Computed values

According to r2SCAN + spin-orbit coupling, SnSb2Te4 in R-3m (remark: The undoped crystal's own electrons and holes change the coefficient by 10 μV/K or more up to 10¹⁸ per cm³ at 300 K, up to 10¹⁹ at 600 K and up to 10²⁰ at 900 K, and the second set's often at heavier doping and lower temperature too. Those values hang on the gap, and on giving electrons and holes the same relaxation time. r2SCAN usually makes a gap too narrow. HSE06 gives these bands a gap of 0.12 eV) has a undoped conductivity over relaxation time (a, 600 K) of 1.9 ×10¹⁸ per Ω m s, a undoped conductivity over relaxation time (a, 900 K) of 5.6 ×10¹⁸ per Ω m s, a undoped conductivity over relaxation time (c, 600 K) of 0.66 ×10¹⁸ per Ω m s and a undoped conductivity over relaxation time (c, 900 K) of 2.4 ×10¹⁸ per Ω m s.
According to LDA, WPtAl in P4/nmm has a density of states within about 0.2 eV of the Fermi level of 0.414 states/eV per atom.
According to r2SCAN, Ti3SbB3O13 in R3 has a volume of 10.0 Å³ per atom.
According to RPA@r2SCAN, Pd2AgGa in P4/mmm has a formation energy of -0.49 eV per atom.
In experiments on AgTaF6 (P42/mcm), the volume is 14.98 Å³/atom (diffraction). According to mBEEF, AgTaF6 (silver hexafluorotantalate) in P42/mcm has a volume of 15.4 Å³ per atom.
At the LDA level, the Cu-Ag-Pd compound CuAg2Pd in I4/mmm shows a formation energy of 0.00 eV per atom.
According to r2SCAN+rVV10, the lithium calcium bromide LiCaBr3 in P21/m has a nearest neighbours (Li–Br) of 2.49 Å and a nearest neighbours (Ca–Br) of 2.87 Å.
According to HSE06, α-copper(II) pyrophosphate (001) in C2/c (Cu-terminated, with 2 O beneath, from the bulk band edges) has a surface ionization energy of 8.47 eV.